{"formula": "La2NiPd3Al2", "sg": "P3m1, #156", "xc": "r²SCAN", "width of hyperbolic range [eV]": 0.00, "mean interband ε2 from 800 to 2500 nm": 31}
{"formula": "Rb3U2NpS6", "sg": "C2/m, #12", "xc": "r2SCAN+rVV10", "sizes of spin moments (with spin-orbit coupling, U) [μB]": 2.40, "sizes of spin moments (with spin-orbit coupling, Np) [μB]": 3.55, "net spin moment (with spin-orbit coupling) [μB per formula unit]": 9.65}
{"formula": "RhCo3Ag3Cu", "sg": "P-4m2", "xc": "BEEF-vdW", "reflectance at 589 nm [%]": 66.33, "refractive index at 589 nm": 2.227, "extinction coefficient at 589 nm": 4.006, "refractive index at 193 nm": 1.069, "extinction coefficient at 193 nm": 1.530}
{"formula": "LuAlO3", "sg": "R-3c, #167", "xc": "GGA-PBEsol", "lowest optical phonon at the zone centre (negative if imaginary) [cm⁻¹]": -82.52, "mean electronic relative permittivity": 4.268, "long-wavelength refractive index (mean over directions)": 2.066, "birefringence (extraordinary less ordinary index)": -0.041, "measured": "LuAlO3 (Pnma): refractive index = 1.94 (298 K, Ce-activated)"}
{"formula": "FeNi14Si", "sg": "P4/mmm, #123", "xc": "r²SCAN", "resistivity times mean free path along worst axis [×10⁻¹⁶ Ω m²]": 10.6, "spin polarisation of current [%]": 67}
{"formula": "Rb5RuO4F2", "sg": "Amm2, #38", "xc": "HSE", "theoretical least direct gap [eV]": 1.89}
{"formula": "NaMnO2", "sg": "P-1", "case": "on the lattice of AgMnO2", "xc": "LDA+U", "theoretical band gap [eV]": 0.2}
{"formula": "Mn6Zn2CN", "sg": "P4/mmm, #123", "xc": "r²SCAN", "theoretical band gap [eV]": 0.0}
{"formula": "CdCON2H4Cl2", "sg": "P-1", "case": "O vacancy, in equilibrium with the phases into which the crystal would decompose", "xc": "r2SCAN+rVV10 with HSE06 band edges", "remark": "further charges may be stable", "formation energy with Fermi level at valence band top (charge +2) [eV]": -1.49, "formation energy with Fermi level at valence band top (charge 0) [eV]": 1.37}
{"formula": "Ag2HfCl6", "sg": "P-31m, #162", "xc": "r2SCAN+rVV10", "distance to the next valence band [eV]": 0.00}
{"formula": "MgTaO2", "sg": "C2/m, #12", "xc": "OFR2", "density of states within about 0.2 eV of the Fermi level [states/eV per atom]": 0.210, "mean Fermi velocity [10⁵ m/s]": 6.887}
{"formula": "RbMnSn2Cl8", "sg": "P-1", "xc": "r2SCAN+U+rVV10 shifted to the HSE06 gap", "refractive index at long wavelengths": 2.07, "electronic permittivity": 4.31, "refractive index at 589 nm": 2.05, "birefringence at long wavelengths": 0.266, "birefringence at 589 nm": 0.333, "onset of direct absorption at 1 per μm [eV]": 1.57}
{"formula": "melt-quenched amorphous Sn0.56In0.39Si0.05Ox", "xc": "r2SCAN+rVV10", "remark": "a learned potential made the glass; this method failed its lab check; its conductivities tend to be low", "Allen-Feldman thermal conductivity at 300 K [W/(m K)]": 0.762, "thermal diffusivity at 300 K [mm²/s]": 0.315}
{"formula": "MgGeAs2", "sg": "Pna21, #33", "xc": "SG4", "formation energy [eV per atom]": -0.2}
{"formula": "Ce2UNpN6", "sg": "P21/c, #14", "xc": "r²SCAN", "site moments (Ce) [μB]": 0.78, "site moments (U) [μB]": 0.13, "site moments (Np) [μB]": 1.21}
{"formula": "Ba2DyBiO6", "sg": "Fm-3m", "xc": "r²SCAN", "volume [Å³ per atom]": 16, "measured": "volume = 15.81 Å³/atom (diffraction)"}
{"formula": "CoIn2Cu2", "sg": "Fmmm", "xc": "PBEsol+DMFT", "largest lasting moment of a d shell in the paramagnet [μB]": 1.240, "largest instantaneous moment of a d shell [μB]": 1.694, "mass enhancement of the quasiparticles": 3.439}
{"formula": "P-62m Pd2Si(11-21) on R-3c Ba3W2O9(11-20)", "xc": "r2SCAN+rVV10", "shortest distance across [Å]": 1.66, "interface dipole [eV]": 2.60}
{"formula": "NiScF5", "sg": "C2/c, #15", "xc": "r2SCAN+U", "formation energy [eV per atom]": -3.4}
{"formula": "Sr2NiCuSn4", "sg": "Amm2, #38", "xc": "r²SCAN", "states at the Fermi level per eV per atom of its element (Sr 4d)": 0.33, "states at the Fermi level per eV per atom of its element (Ni 3d)": 0.48, "states at the Fermi level per eV per atom of its element (Cu 3d)": 0.14, "states at the Fermi level per eV per atom of its element (Sn 5s)": 0.048, "states at the Fermi level per eV per atom of its element (Sn 5p)": 0.36}
{"formula": "Y3ScO6", "sg": "Cmc21, #36", "xc": "r²SCAN", "isochoric specific heat at 298 K [J/(g K)]": 0.487}
{"formula": "Be3(PO4)2·2H2O", "sg": "C2/c", "xc": "r²SCAN", "field gradient Vzz (P) [×10²¹ V/m²]": 2.90, "field gradient's asymmetry (P)": 0.35}
{"formula": "monoclinic MnSb2S4", "xc": "r2SCAN+rVV10", "electron density of states mass [m_e]": 1.5, "effective density of conduction states at 300 K [per cm³]": 4.8e+19, "distance to the next conduction band of its spin [eV]": 0.01, "hole mass [m_e]": 0.81, "hole density of states mass [m_e]": 1.0, "effective density of valence states at 300 K [per cm³]": 2.6e+19}
{"formula": "diamond cubic Si", "sg": "Fd-3m", "case": "Al on Si's site next to interstitial Fe", "xc": "HSE", "net spin moment (charge +1) [μB]": 4, "net spin moment (charge 0) [μB]": 3}
{"formula": "LaMn2Al2C", "sg": "P4/mmm, #123", "xc": "PBEsol+SOC", "largest orbital moment on one atom, in size [μB]": 0.013}
{"formula": "LiPa2Os4Sn", "sg": "P4/mmm, #123", "xc": "r²SCAN", "shear modulus [GPa]": 43, "Young's modulus [GPa]": 120}
{"formula": "AgSnSb2", "sg": "Cmmm, #65", "xc": "HSE", "lowest optical phonon at the zone centre (negative if imaginary) [cm⁻¹]": -107.2}
{"formula": "YPSe3S(0 1 0) surface", "sg": "P-1, #2", "case": "half a plane of S termination above Y, from the bulk band edges", "xc": "HSE", "surface electron affinity [eV]": 4.4}
{"formula": "NbAs2 (001) [C2/m]/KO (111) [Cmce] interface", "xc": "r2SCAN+rVV10", "shortest distance across [Å]": 1.92, "interface dipole [eV]": 2.70}
{"formula": "HfVGe", "sg": "I4/mmm, #139", "xc": "r²SCAN", "formation energy [eV per atom]": -0.7}
{"formula": "La2O2Se", "sg": "P-3m1, #164", "case": "under 2 GPa", "xc": "r²SCAN", "change in volume [%]": -1.935}
{"formula": "Sr3Gd4O9", "sg": "R3, #146", "xc": "r2SCAN and HSE06", "elastic constant (C11) [GPa]": 187, "elastic constant (C12) [GPa]": 93.5, "elastic constant (C13) [GPa]": 62.4, "elastic constant (C33) [GPa]": 210, "elastic constant (C44) [GPa]": 34.0, "elastic constant (C14) [GPa]": 1.7}